Calculations on LiCaGa in Pnma with PBEsol yield a mean atomic volume of 22.0 A^3/atom.
Calculations on LiBaPb2MgF9 in Cm with HSE06 yield a mean atomic volume of 13.9 A^3/atom.
Calculations on zinc-blende BP in F-43m (-0.75% biaxial strain in the (110) plane) with GFN1-xTB (tight binding) yield a mean atomic volume of 11.8 A^3/atom. Experimentally, unstrained BP (F-43m) has a volume of 11.77 Å³/atom (diffraction).
With r2SCAN, we obtain for SrMg$_{5}$Sn$_{3}$ in Cmcm a mean atomic volume of 27.2 A^3/atom.
Calculations on KOs$_{2}$O$_{6}$ in Fm$\bar{3}$m with PBE yield a mean atomic volume of 12.6 A^3/atom. As measured, KOs2O6 (Fd-3m) has a volume of 14.25 Å³/atom (diffraction).
Calculations on GdCu2I4Br in I4/m with r2SCAN+rVV10 yield a mean atomic volume of 32.4 A^3/atom.
Calculations on Te$_{2}$SeO$_{7}$ in Pmn2$_{1}$ with r2SCAN+D4 yield a mean atomic volume of 15.2 A^3/atom.
With r2SCAN+rVV10, we obtain for PdBiPo in P2$_{1}$3 a mean atomic volume of 26.2 A^3/atom.
With r2SCAN, we obtain for Li$_{2}$MnBi$_{2}$ in Ibam a mean atomic volume of 24.7 A^3/atom.
With r2SCAN, we obtain for LiCo$_{2}$Sn in Fm$\bar{3}$m a mean atomic volume of 12.7 A^3/atom.
With r2SCAN, we obtain for Zr2Ir6B in Fm-3m a mean atomic volume of 14.6 A^3/atom.
Calculations on RbKNaAs in F$\bar{4}$3m with r2SCAN yield a mean atomic volume of 29.9 A^3/atom.
With r2SCAN, we obtain for Li$_{4}$SrP$_{2}$ in R$\bar{3}$m a mean atomic volume of 17.8 A^3/atom.
With PET-OMat-S+D3(BJ) (machine-learned potential), we obtain for 2H-SnS$_{2}$ ((0001)-plane biaxial strain: -0.5%) a mean atomic volume of 22.5 A^3/atom.
With vdW-DF2, we obtain for AgAl3 in P-6m2 a mean atomic volume of 18.2 A^3/atom.
Calculations on NaBaP in P$\bar{6}$2m with r2SCAN yield a mean atomic volume of 28.5 A^3/atom. Experiment gives it a volume of 28.37 Å³/atom (diffraction).
Calculations on CoI$_{2}$ in P$\bar{4}$m2 with r2SCAN+rVV10 yield a mean atomic volume of 34.6 A^3/atom.
Calculations on RuP4 in C2/c with r2SCAN+rVV10 yield a mean atomic volume of 15.5 A^3/atom. Experiment gives RuP4 (P-1) a volume of 15.44 Å³/atom (diffraction).
Calculations on K$_{2}$FeTcS$_{4}$ in P4$_{2}$22 with r2SCAN+rVV10 yield a mean atomic volume of 23.4 A^3/atom.
With r2SCAN+D4, we obtain for Lu$_{2}$C$_{3}$Cl$_{2}$ in P$\bar{3}$m1 a mean atomic volume of 18.8 A^3/atom.
With r2SCAN, we obtain for Nb$_{5}$Si$_{3}$ in I4/mcm a mean atomic volume of 16.0 A^3/atom. Experimentally, it has a volume of 16.03 Å³/atom (diffraction).
With r2SCAN, we obtain for AgAu$_{2}$Sn$_{2}$ in P$\bar{3}$m1 (non-spin-polarized) a mean atomic volume of 22.5 A^3/atom.
With r2SCAN, we obtain for NaMgCl$_{3}$ in R$\bar{3}$ a mean atomic volume of 22.6 A^3/atom.
With r2SCAN+rVV10, we obtain for ordered Cs$_{0.5}$Na$_{0.5}$AuS in Cmme a mean atomic volume of 26.9 A^3/atom.